Calculated properties

## Mg3CuZn8 [R3m]
r2SCAN results
mean Bader charge (Mg): 1.57 e
mean Bader charge (Cu): -0.22 e
mean Bader charge (Zn): -0.56 e

## ZnTe (zinc telluride), hafnium diffusing interstitially, 2+ charge state
RPA+ on r2SCAN's orbitals results
remark: this method missed its lab check
migration barrier (in all three dimensions): 0.86 eV

## Sr-Ag-Au compound SrAg4Au2 [No. 65]
r2SCAN results
mean Bader charge (Sr): 1.46 e
mean Bader charge (Ag): 0.00 e
mean Bader charge (Au): -0.74 e

## Cs2CaPaSe4 (cesium calcium protactinium selenide) [No. 10]
r2SCAN+rVV10 results
mean Bader basin volume (Cs): 37.9 Å³
mean Bader basin volume (Ca): 14.2 Å³
mean Bader basin volume (Pa): 21.9 Å³
mean Bader basin volume (Se): 38.8 Å³

## Ba3SrNb2O9 (barium strontium niobium oxide) [No. 164]
r2SCAN results
remark: without LO-TO splitting
highest zone-center phonon frequency: 830 cm⁻¹

## Li-Ga compound Li2Ga [No. 191]
r2SCAN results
shear modulus: 33.6 GPa
Young's modulus: 76.9 GPa

## Li2DySbS4 [P2/m]
r2SCAN results
distance to the next valence band: 1.52 eV

## magnesium scandium sulfide (110) [Fd-3m]/calcium selenide (100) [Fm-3m] stack
r2SCAN+rVV10 results
work of separation: 0.54 J/m²
shortest distance across: 2.64 Å
interface dipole: 0.56 eV

## Fm-3m TiN(100) on R-3m TlBiS2(10-14)
r2SCAN+rVV10 results
shortest distance across: 2.49 Å
interface dipole: -0.919 eV

## LaBiO3 (lanthanum bismuth oxide) [No. 62], at a temperature of 600 K
r2SCAN results
frequency below which heat is carried in 100 nm grains (50%): 60 cm-1
frequency below which heat is carried in 100 nm grains (90%): 243 cm-1

## Co3Tl/a-ZrO2 stack
r2SCAN with HSE06 band edges results
remark: a learned potential made the glass; doubtful
hole barrier: 3.741 eV

## FeH3 (iron hydride) [No. 221]
r2SCAN with spin–orbit coupling results
magnetic anisotropy constant: 2.53 MJ/m³
magnetic anisotropy energy: 0.30 meV per magnetic atom

## HgSn2As2 (mercury tin arsenide) [No. 166]
r2SCAN+rVV10 results
density: 7.70 g/cm³
energy above competing phases: 93 meV/atom
cohesive energy: 2.74 eV/atom
states at Fermi level: 0.29 per eV per atom

## SrNiIr2Ga4 [R-3m]
r2SCAN results
formation energy: -0.5 eV per atom

## CuSnO(AsO4) [No. 15]
r2SCAN results
electrons per atom (filled shells, Cu 3d): 9.7
band centre from the Fermi level (filled shells, Cu 3d): -0.58 eV
electrons per atom (filled shells, Sn 5s): 0.6
band centre from the Fermi level (filled shells, Sn 5s): -9.56 eV
electrons per atom (filled shells, Sn 5p): 0.9
band centre from the Fermi level (filled shells, Sn 5p): -7.13 eV

## Sr-Zr-Ag compound SrZrAg2 [No. 123]
HSE06 results
lowest optical phonon at the zone centre (negative if imaginary): 71.75 cm⁻¹

## KCdPaCl6 [P-31c]
r2SCAN+rVV10 results
band centre from the valence band top (filled shells, Pa 5f): -1.77 eV
electrons per atom (filled shells, Cl 3p): 5.4
band centre from the valence band top (filled shells, Cl 3p): -4.64 eV

## NiRuIr6 [P4/mmm]
r2SCAN results
cohesive energy with spin-orbit coupling: 6.14 eV/atom

## Ni2HfGe2 (nickel hafnium germanide) [No. 139]
HSE06 results
remark: doubtful: it includes the strain energy of another functional's geometry
formation energy: -0.5 eV per atom

## Ca2Bi2O7 [C2/m]
r2SCAN results
onset of strong absorption (10 per μm): 2.213 eV
reflectance at 589 nm: 19.38 %
refractive index at 589 nm: 2.517
extinction coefficient at 589 nm: 0.345
refractive index at 193 nm: 1.575
extinction coefficient at 193 nm: 0.424

## Zr4InC2Bi [P-6m2]
r2SCAN results
field gradient Vzz (In): -29.3 ×10²¹ V/m²
field gradient's asymmetry (In): 0.00
quadrupole coupling size (In): 548 MHz
highest NQR line (In): 91.3 MHz
field gradient Vzz (C): 0.16 ×10²¹ V/m²
field gradient's asymmetry (C): 0.00

## Sr5Ge3 (strontium germanide) [No. 140]
r2SCAN results
shear modulus: 23 GPa
Young's modulus: 55 GPa

## Ba-Pd-Ga-Sn compound Ba2Pd6GaSn [No. 12]
r2SCAN results
mean Bader basin volume (Ba): 27.0 Å³
mean Bader basin volume (Pd): 22.7 Å³
mean Bader basin volume (Ga): 16.2 Å³
mean Bader basin volume (Sn): 23.1 Å³

## Nb-Ru-Al compound NbRu2Al [No. 225], +1.5% uniaxial deformation along [111]
MS1 results
volume: 15 Å³ per atom
measured: unstrained NbRu2Al (Fm-3m): volume 14.43 Å³/atom (diffraction)

## MnRhAs (manganese rhodium arsenide) [No. 189]
r2SCAN results
mean linear thermal expansion (1000 K): 14.5 ppm/K

## Au-Zn-In compound Au6Zn8In [No. 148]
r2SCAN results
states at Fermi level with spin-orbit coupling: 0.30 per eV per atom

## Sc2FeGe2 (scandium iron germanide) [No. 55]
r2SCAN results
nearest neighbours (Fe–Ge): 2.53 Å
nearest neighbours (Sc–Ge): 2.71 Å

## ZnHgTe2 (zinc mercury telluride) [No. 156], +3% biaxial strain parallel to (11-20)
Stillinger-Weber (force field) results
lowest optical phonon at the zone centre (negative if imaginary): 29.27 cm⁻¹

## NaBa2Fe2N3 [C2/c]
r2SCAN results
electrons per atom (filled shells, Ba 5p): 5.9
band centre from the valence band top (filled shells, Ba 5p): -13.40 eV
electrons per atom (filled shells, Fe 3d): 6.4
band centre from the valence band top (filled shells, Fe 3d): -3.06 eV
electrons per atom (filled shells, N 2p): 4.5
band centre from the valence band top (filled shells, N 2p): -3.35 eV

## Ag3Sn4Se8 (silver tin selenide) [No. 12]
r2SCAN+rVV10 results
mean Bader charge (Ag): 0.40 e
mean Bader charge (Sn): 1.14 e
mean Bader charge (Se): -0.72 e

## Mg4ZrTa3N8 [R-3m]
r2SCAN results
computed band gap: 0.0 eV

## MgO (magnesium oxide), scandium atom occupying a magnesium lattice site paired with an oxygen monovacancy
HSE06 results
binding energy (positive if they attract) (Sc_Mg(+1) + v_O(+2) → Sc_Mg–v_O(+3)): -1.28 eV
binding energy (positive if they attract) (Sc_Mg(+1) + v_O(+1) → Sc_Mg–v_O(+2)): -0.63 eV
binding energy (positive if they attract) (Sc_Mg(+1) + v_O(0) → Sc_Mg–v_O(+1)): -0.01 eV
binding energy (positive if they attract) (Sc_Mg(0) + v_O(0) → Sc_Mg–v_O(0)): 0.54 eV